Task: estimate the r2SCAN+rVV10 result for KZnScCl6 (space group P-31c).
Answer: volume 26.7 Å³ per atom

Task: estimate the PBEsol result for rhombohedral CuAgCo₂ (space group R3̄m) (spins up-down-up-down).
Answer: magnetic moment 0.00 μB per atom

Q: What does r2SCAN+U give for InGa2MoO6 (space group C2/c) (at 600 K)?
A: The frequency below which heat is carried in 100 nm grains (50%) is 80 cm-1 and the frequency below which heat is carried in 100 nm grains (90%) is 209 cm-1.

Q: What does r2SCAN+U give for monoclinic UNaCl₅ (space group C2/c)?
A: The distance to the next valence band of its spin is 0.00 eV.

Q: What does HSE06 give for a substitutional Be impurity at the Si site in 3C-carborundum (remark: further charges may be stable)?
A: The transition level above valence band (0/-1) is 0.48 eV, the transition level below conduction band (0/-1) is 1.75 eV, the transition level above valence band (-1/-2) is 1.28 eV and the transition level below conduction band (-1/-2) is 0.95 eV.
In experiments on SiC (6H, P63mc), the defect level above the valence band is 0.6 eV (for Be, acceptor, second of two levels, p-type, Hall effect). In experiments on SiC (phase not stated), the defect level above the valence band is 0.42 eV (for Be, acceptor, simplified-model analysis, Hall measurements), the defect level above the valence band is 0.42 eV (for Be, acceptor, first of two levels, simplified model analysis, Hall measurements) and the defect level above the valence band is 0.42 eV (for Be, Hall mobility, acceptor, one of two levels of double acceptor, simplified analysis, Hall measurements).

Q: What does SCAN give for a neutral O vacancy (site 1 of 3) in a sheet of PdN2O6 (36-atom cell) (remark: doubtful)?
A: The ionization energy is 7.37 eV.

Q: What does HSE06 give for olivine-type magnesium thioaluminate?
A: The computed least direct gap is 4.06 eV.
As measured, it has a band gap of 4.14 eV (single crystal, 300 K, optical energy gap).

Q: What does r2SCAN give for monoclinic PuLiNaO₃ (space group P2₁/m)?
A: The computed least direct gap is 0.98 eV and the computed band gap with spin-orbit coupling is 0.70 eV.

Q: What does r2SCAN with HSE06 band edges give for a substitutional Sn impurity at the As site in icosahedral boron arsenide (B₆As) (remark: further charges may be stable)?
A: The emission width at 300 K (electron capture at charge 0) is 0.32 eV.

Task: estimate the r2SCAN result for Cu2ZnSnSe2S2 (space group Fmm2).
Answer: nearest neighbours (Cu–S) 2.28 Å, nearest neighbours (Zn–S) 2.36 Å, nearest neighbours (Cu–Se) 2.43 Å and nearest neighbours (Sn–S) 2.47 Å

Task: estimate the r2SCAN+rVV10 result for 1L palladium diselenide/aluminum(100) (remark: the sheet didn't stay whole).
Answer: unrelaxed work of separation 3.219 J/m², spacing 1.784 Å, work function of the contact 4.427 eV and change of vacuum level on adding the sheet 0.939 eV

Q: What does r2SCAN+rVV10 give for rhombohedral BaNa₄P₂ (space group R3̄m)?
A: The electron mass (in the ab plane) is 0.24 m_e and the electron mass (along c) is 0.14 m_e.

Task: estimate the r2SCAN result for orthorhombic ZnSc₂ (space group Pnma).
Answer: electrons per atom (filled shells, Sc 3d) 2.0, band centre from the Fermi level (filled shells, Sc 3d) -1.21 eV, electrons per atom (filled shells, Zn 3d) 9.9 and band centre from the Fermi level (filled shells, Zn 3d) -7.15 eV

Q: What does r2SCAN give for tetragonal InPt₄Sr₂Ge₃ (space group P4̄m2)?
A: The reflectance (450 nm) is 51 %, the reflectance (550 nm) is 61 %, the reflectance (633 nm) is 62 % and the reflectance (650 nm) is 61 %.

Task: estimate the DD-RSH-CAM result for a substitutional F impurity at the S site in 15R-zinc(II) sulfide (site 3a at 0 0 0.58).
Answer: transition level above valence band (+1/-1) 3.14 eV and transition level below conduction band (+1/-1) 1.00 eV

Task: estimate the TM result for orthorhombic CoMnSi (space group Pnma) (+1% uniaxial strain along [010]).
Answer: density of states within about 0.4 eV of the Fermi level 0.474 states/eV per atom, spin polarisation near the Fermi level -29.64 % and largest spin moment on one atom 3.125 μB
Experimentally, unstrained CoMnSi (Pnma) has an ordered moment of 2.2 μB (powder, for Mn, neutron diffraction).